First-principles data

HSE06 hybrid DFT predicts that rock salt MnO (Fm-3m, no. 225) has a computed direct band gap of 3.66 eV.

r2SCAN meta-GGA gives La3Os2O10 (C2/m) a hole effective mass mh* at 8° from [001] of 4.2 mₑ, an effective hole mass parallel to b of 11 mₑ and a hole effective mass at 8° from the a* axis of 14 mₑ.

r2SCAN meta-GGA gives γ-CaSO4 (P6222, no. 180) a Vzz at the Ca nucleus of -2.80 ×10²¹ V/m², a η of the EFG at Ca of 0.01, a Ca quadrupolar coupling constant CQ (absolute value) of 2.76 MHz, a highest pure quadrupole resonance frequency of calcium of 0.591 MHz, a Vzz at the S nucleus of 0.26 ×10²¹ V/m² and a η of the EFG at S of 0.78.

HSE06 hybrid DFT gives the (111) surface of CrO (Cccm, no. 66) (outermost layer O, subsurface 2 Cr, from the bulk band edges) a surface ionisation energy of 5.44 eV.

r2SCAN+U predicts that MnTi2O5 (C2/c) (at 300 K) has a third- to second-order force ratio F3/F2 in percent at classical thermal displacements of 15, a four-phonon scattering as a percentage of all scattering of heat-carrying phonons of 6 and a tunnelling contribution as a percentage of thermal conductivity of 14.

r2SCAN+rVV10 gives In2Sn3Bi2 (Pnnm, no. 58) a Bi quadrupolar coupling constant CQ (absolute value) of 166 MHz and a highest pure quadrupole resonance frequency of bismuth of 26.8 MHz.

r2SCAN+rVV10 predicts that Li4ZnBr6 (Cc, no. 9) has a Vzz at the Zn nucleus of -2.16 ×10²¹ V/m², a η of the EFG at Zn of 0.60, a Zn quadrupolar coupling constant CQ (absolute value) of 6.36 MHz and a highest pure quadrupole resonance frequency of zinc of 1.80 MHz.

r2SCAN+DMFT at 600 K with U = 3.4 eV gives K3BaNb4O12 (Im-3m) (u: 3.4, double counting: following, bands: r2scan, kelvin: 600) a proportion of states on the magnetic ions at the poorer edge of the DMFT band gap, defined as 0 if the gap is absent or set by a broad band of 0.00 %.

r2SCAN+U gives Sr3AcV2O8 (C2, no. 5) an electron effective mass at 5° from [101] of 0.81 mₑ and an electron effective mass at 4° from [10−1] of 1.0 mₑ.

SCAN predicts that ScAlN2 (P4/mmm, no. 123) ((001)-plane biaxial strain: -1.2%) has a strain energy Es of 4.340 meV per atom and an average in-plane stress (σxx + σyy)/2 (tensile > 0) of -6.116 GPa.

r2SCAN+rVV10 predicts that Ag2SiTe3 (Imm2, no. 44) has a mean Ag Bader volume of 24.8 Å³, a mean Si Bader volume of 18.0 Å³ and a mean Te Bader volume of 37.4 Å³.

r2SCAN+rVV10 shifted to the HSE06 gap predicts that RbY2AgS4 (Cmcm) has a computed offset of the absorption onset above the band gap of 0.37 eV, a direct absorption onset at α = 10 μm⁻¹ of 3.93 eV, a 589 nm absorption coefficient due to k-conserving transitions of 0.00 per μm and a photovoltaic efficiency limit of a 0.5 μm film from direct optical transitions of 7.4 %.

r2SCAN meta-GGA gives HoZn2 (Imma, no. 74) an ε1 at 633 nm of -7.0 and a dielectric loss factor ε″ at 633 nm wavelength of 13.

r2SCAN+rVV10 with HSE06 band edges predicts that interstitial H in Cd3BeTe4 (P-43m) (in the growth that favours it most) has a formation energy at the VBM for charge state +1 of 1.08 eV and a formation energy at the VBM for charge state -1 of 2.82 eV.

r2SCAN with HSE06 band edges gives a substitutional oxygen impurity at the fluorine site in IrF3 (R-3c, no. 167) a no-phonon line energy for hole trapping by the defect in charge state -1 of 2.37 eV, a relaxation energy E_rel (hole capture, initial charge -1) of 0.15 eV, a photoluminescence peak energy for radiative recombination of a valence-band hole with the defect in charge state -1 of 2.22 eV and a PL FWHM (300 K, hole capture, initial charge -1) of 0.21 eV.

HSE03 gives Heusler NbCo2Al (Fm-3m) a mean density of states in a window of roughly ±0.4 eV centred on EF of 0.243 states/eV per atom and a highest spin magnetic moment among all atomic sites of 1.379 Bohr magnetons. As measured, it has an ordered moment of 0.67 μB (for Co).

r2SCAN with HSE06 band edges gives a silicon-site vacancy in Li2CdSiS4 (Pmn21, no. 31) (Δμ at the growth limit of lowest defect ΔHf) (remark: further charges may be stable) a formation energy ΔEf with the Fermi level at the center of the bandgap of 2.25 eV.

r2SCAN+U gives Sr2Cr3O8 (P-1, no. 2) a single-axis rms displacement u_rms (Sr, 298 K) of 0.081 Å, a single-axis rms displacement u_rms (Cr, 298 K) of 0.069 Å and a single-axis rms displacement u_rms (O, 298 K) of 0.084 Å.

r2SCAN+U gives Fe4O3F5 (Cmcm, no. 63) an iron phonon band centre of 242 cm⁻¹, an oxygen phonon band centre of 447 cm⁻¹ and a fluorine phonon band centre of 287 cm⁻¹.

r2SCAN meta-GGA predicts that WMoNi2P4 (P-6m2) has a tungsten 5d occupation number per atom of 5.2, a DOS-weighted average of E − EF over occupied W 5d states of -3.87 eV, a molybdenum 4d occupation number per atom of 5.5, a DOS-weighted average of E − EF over occupied Mo 4d states of -3.59 eV, a nickel 3d occupation number per atom of 8.8 and a DOS-weighted average of E − EF over occupied Ni 3d states of -3.14 eV.

PET-OMAD-S (machine-learned potential) gives ZrTi2Ag (P4/mmm, no. 123) a lowest q = 0 optical phonon frequency ν_opt (minus sign if imaginary) of 94.48 cm⁻¹.

r2SCAN, with HSE06's ε∞ predicts that Gd2ZrO5 (C2/c) has a low-frequency dielectric constant of 28.9.

r2SCAN+rVV10 with HSE06 band edges predicts that Cmcm SnSe(010) on Fm-3m YN(100) has a valence band offset (SnSe relative to YN) of 0.36 eV and a conduction band offset (SnSe relative to YN) of -0.22 eV.

r2SCAN+rVV10 predicts that Si3N4 (10-10) (P31c) covered by AlGaN2 (100) (Pmc21) [wurtzite (11-20)] has a work of separation per unit area of 2.98 J/m^2, a minimum interfacial distance of 1.78 Å and a potential step due to the interface dipole of -2.48 eV.

r2SCAN meta-GGA predicts that La2Pt6AlB (I4mm) has an atomic volume of 18.2 Å³/atom.

r2SCAN meta-GGA gives CaIr2GaAs (P4/nmm, no. 129) a plasma frequency of 4.38 eV, a r.m.s. Fermi speed of 6.08 ×10⁵ m/s, a ρ0 × λ of 16.2 ×10⁻¹⁶ Ω m², an ωp,min of 4.09 eV, a maximum plasma energy ħω_p of 4.51 eV and a resistivity × MFP along the best axis of 14.6 ×10⁻¹⁶ Ω m².

MVS gives C10H24Cu2N4O8 (P-1, no. 2) (at 2 GPa) (remark: not the ground state; doubtful) an electron effective mass of 2.93 mₑ.

r2SCAN+rVV10 gives Tm2SiI2 (R-3m, no. 166) (remark: 4f levels left out) an E_hull of 0.0 meV per atom, a mass density of 6.65 g cm⁻³ and an E_form (SOC) of -1.290 eV atom⁻¹.

r2SCAN meta-GGA predicts that a self-trapped hole (STH) in rhombohedral perovskite BiAlO3 has a self-trapping energy EST of 0.39 eV, a height of the level above the top of the valence band of 1.13 eV and a lattice deformation energy of 0.74 eV.

r2SCANh predicts that GaPa3N6 (Cmc21, no. 36) has a computed direct band gap of 2.89 eV, a computed band gap including spin-orbit coupling of 2.60 eV, a mass density of 10.14 g cm⁻³ and an energy above the convex hull of competing phases of 43 meV per atom.

r2SCAN meta-GGA predicts that Sr2CrO5 (C2/m, no. 12) (remark: has imaginary modes; without LO-TO splitting) has a highest optical phonon frequency at Γ of 952 cm⁻¹.

HSE06+SOC gives holes in SrScO(AsO4) (C2/c) a Seebeck coefficient at 600 K and a carrier concentration of 1e+18 cm⁻³ of 763 μV K⁻¹, a Seebeck coefficient at 600 K and a carrier concentration of 1e+19 cm⁻³ of 565 μV K⁻¹, a Seebeck coefficient at 600 K and a carrier concentration of 1e+20 cm⁻³ of 366 μV K⁻¹ and a Seebeck coefficient at 600 K and a carrier concentration of 1e+21 cm⁻³ of 166 μV K⁻¹.